{"compound": "wadsleyite (Mg2SiO4)", "system": "at 10 GPa", "method": "r2SCAN meta-GGA", "lattice constant a [Å]": 5.608, "lattice constant b [Å]": 11.26, "lattice constant c [Å]": 8.063, "density [g/cm³]": 3.672, "mean distance to the nearest neighbour [Å]": 1.758, "shortest distance from O to its first shell of neighbours [Å]": 1.622, "expt.": "Mg2SiO4 (Imma): a = 5.692, b = 11.46, c = 8.253 Å (diffraction, on the paper's own axes); Mg2SiO4 (wadsleyite (β spinel), Imma): density = 3473 kg/m³, or 3.473 g/cm³ (290 K, high-pressure phase, value at zero pressure)"}
{"compound": "Bi2MoO6", "space_group": "P21/c", "method": "revPBE+D3", "remark": "D3 may have made this false", "lattice constant a [Å]": 17.317, "lattice constant b [Å]": 22.598, "lattice constant c [Å]": 5.570, "cell angle β [degrees]": 90.26}
{"compound": "In2Ga3P4As", "space_group": "Cm", "system": "at 2 GPa", "method": "HSE06 hybrid DFT", "lattice constant a [Å]": 13.18, "lattice constant b [Å]": 3.964, "lattice constant c [Å]": 9.764, "density [g/cm³]": 4.759, "mean distance to the nearest neighbour [Å]": 2.395, "shortest distance from Ga to its first shell of neighbours [Å]": 2.340}
{"compound": "La2PTe", "space_group": "R-3m", "system": "S_Te, on 1 of 7 sublattice sites", "method": "r2SCAN meta-GGA", "lattice constant a [Å]": 4.361, "lattice constant c [Å]": 22.10, "mean distance from the doped site to its 6 nearest neighbours [Å]": 3.148, "change in volume per atom [%]": -1.814}
{"compound": "MgZn7S4Se4", "space_group": "P1", "system": "Cu_Zn (site 2 of 7), on 1 of 14 sublattice sites", "method": "r2SCAN meta-GGA", "lattice constant a [Å]": 3.893, "lattice constant b [Å]": 7.521, "lattice constant c [Å]": 12.28, "mean distance from the doped site to its 4 nearest neighbours [Å]": 2.364, "change in volume per atom [%]": -0.735}
{"compound": "Cs2KRbAu2P2", "space_group": "Pm", "method": "r2SCAN meta-GGA", "lattice constant a [Å]": 6.310, "lattice constant b [Å]": 6.501, "lattice constant c [Å]": 6.734, "density [g/cm³]": 5.389, "mean distance to the nearest neighbour [Å]": 2.962, "β of the conventional cell [°]": 109.3}
{"compound": "Sr2CuFeO3S", "space_group": "P4/nmm", "method": "r2SCAN meta-GGA", "lattice constant a [Å]": 3.900, "lattice constant c [Å]": 15.61, "expt.": "a = 3.902, c = 15.644 Å (300 K, synchrotron powder X-ray diffraction)"}
{"compound": "CeCu2Si2", "space_group": "I4/mmm", "method": "PBE0", "lattice constant a [Å]": 4.101, "lattice constant c [Å]": 9.937, "expt.": "a = 4.1, c = 9.924 Å (ThCr2Si2 type, powder, 300 K, X-ray diffraction)"}
{"compound": "KAg2SbS3", "space_group": "P-1", "method": "HSE06 hybrid DFT", "lattice constant a [Å]": 6.850, "lattice constant b [Å]": 9.495, "lattice constant c [Å]": 11.081, "cell angle α [degrees]": 91.60, "cell angle β [degrees]": 92.50, "cell angle γ [degrees]": 89.91}
{"compound": "BaSrBi4O8", "space_group": "Cm", "method": "r2SCAN+D3(BJ)", "lattice constant a [Å]": 19.42, "lattice constant b [Å]": 4.384, "lattice constant c [Å]": 6.080, "density [g/cm³]": 7.636, "mean distance to the nearest neighbour [Å]": 2.142, "β of the conventional cell [°]": 92.80}
{"compound": "LiGaSe2", "space_group": "Pna21", "method": "optB88-vdW", "lattice constant a [Å]": 6.933, "lattice constant b [Å]": 8.274, "lattice constant c [Å]": 6.638, "expt.": "a = 6.832, b = 8.237, c = 6.535 Å (diffraction, on the paper's own axes)"}
{"compound": "NiCN2", "space_group": "R-3m", "system": "-3% equibiaxial strain in (0001)", "method": "HSE06 hybrid DFT", "lattice constant a [Å]": 3.077, "lattice constant c [Å]": 14.02, "density [g/cm³]": 4.277, "mean distance to the nearest neighbour [Å]": 1.439, "shortest distance from Ni to its first shell of neighbours [Å]": 2.099, "longest distance from Ni to its first shell of neighbours [Å]": 2.099}
{"compound": "CrAl", "space_group": "P4/nmm", "method": "r2SCAN meta-GGA", "lattice constant a [Å]": 2.974, "lattice constant c [Å]": 5.818, "density [g/cm³]": 5.098, "mean distance to the nearest neighbour [Å]": 2.492}
{"compound": "CdGeI4", "space_group": "C2/m", "system": "at 6 GPa", "method": "r2SCAN+rVV10", "lattice constant a [Å]": 14.55, "lattice constant b [Å]": 4.041, "lattice constant c [Å]": 6.911, "density [g/cm³]": 6.399, "mean distance to the nearest neighbour [Å]": 2.904, "shortest distance from I to its first shell of neighbours [Å]": 2.899}
{"compound": "orthorhombic RuB2", "method": "r2SCAN meta-GGA", "lattice constant a [Å]": 2.873, "lattice constant b [Å]": 4.645, "lattice constant c [Å]": 4.038, "density [g/cm³]": 7.562, "mean distance to the nearest neighbour [Å]": 1.935, "expt.": "a = 2.867 Å (Quoted from Roof and Kempter, on the paper's own axes), density = 7.567 g/cm³ (X-ray)"}
{"compound": "Sr2Nb2O7", "space_group": "Cmc21", "method": "B3LYP", "lattice constant a [Å]": 3.965, "lattice constant b [Å]": 27.374, "lattice constant c [Å]": 5.797, "expt.": "a = 3.933, b = 26.726, c = 5.683 Å (diffraction, on the paper's own axes)"}
{"compound": "GeS2", "space_group": "Fdd2", "system": "Si_S (site 2 of 3), on 1 of 24 sublattice sites", "method": "DFT (PBEsol)", "lattice constant a [Å]": 10.97, "lattice constant b [Å]": 21.99, "lattice constant c [Å]": 8.325, "mean distance from the doped site to its 2 nearest neighbours [Å]": 2.404, "change in volume per atom [%]": 1.264}
{"compound": "MgS", "space_group": "F-43m", "method": "DFT (PBE)", "lattice constant a [Å]": 5.700, "expt.": "a = 5.62 Å (zincblende)"}
{"compound": "2H-WS2", "space_group": "P6_3/mmc", "system": "at 1.5 GPa", "method": "r2SCAN+D3(BJ)", "lattice constant a [Å]": 3.157, "lattice constant c [Å]": 12.14, "density [g/cm³]": 7.857, "mean distance to the nearest neighbour [Å]": 2.400, "shortest distance from S to its first shell of neighbours [Å]": 2.400, "longest distance from S to its first shell of neighbours [Å]": 2.400, "expt.": "WS2 (P63/mmc) at ambient pressure: density = 7.51 g/cm³; WS2 (hexagonal, P63/mmc) at ambient pressure: a = 3.155, c = 12.35 Å"}
{"compound": "KBe2F5", "space_group": "C2", "system": "+1% uniaxial deformation along [001]", "method": "HSE06 hybrid DFT", "lattice constant a [Å]": 8.055, "lattice constant b [Å]": 4.497, "lattice constant c [Å]": 6.134, "density [g/cm³]": 2.279, "mean distance to the nearest neighbour [Å]": 1.675, "shortest distance from F to its first shell of neighbours [Å]": 1.491}
{"compound": "chalcopyrite AgGaSe2", "space_group": "I-42d", "method": "r2SCAN meta-GGA", "lattice constant a [Å]": 6.009, "lattice constant c [Å]": 11.006, "expt.": "a = 5.985, c = 10.9 Å (chalcopyrite, 298 K)"}
{"compound": "Ag2MoO4", "space_group": "Fd-3m", "method": "DFT (PBEsol)", "lattice constant a [Å]": 9.218, "expt.": "a = 9.312 Å (spinel (H1_1))"}
{"compound": "Hg4SSe2Te", "space_group": "I-42m", "method": "r2SCAN meta-GGA", "lattice constant a [Å]": 6.227, "lattice constant c [Å]": 12.43, "density [g/cm³]": 7.719, "mean distance to the nearest neighbour [Å]": 2.641}
{"compound": "tetragonal rutile SnO2", "system": "+0.8% uniaxial deformation along [110]", "method": "HSE06 hybrid DFT", "lattice constant a [Å]": 4.777, "lattice constant c [Å]": 3.179, "density [g/cm³]": 6.901, "mean distance to the nearest neighbour [Å]": 2.059, "shortest distance from O to its first shell of neighbours [Å]": 2.056, "longest distance from O to its first shell of neighbours [Å]": 2.075, "expt.": "unstrained SnO2 (cassiterite (rutile type), P42/mnm): density = 6.8 g/cm³; unstrained SnO2 (rutile, P42/mnm): a = 4.737, c = 3.186 Å (298 K)"}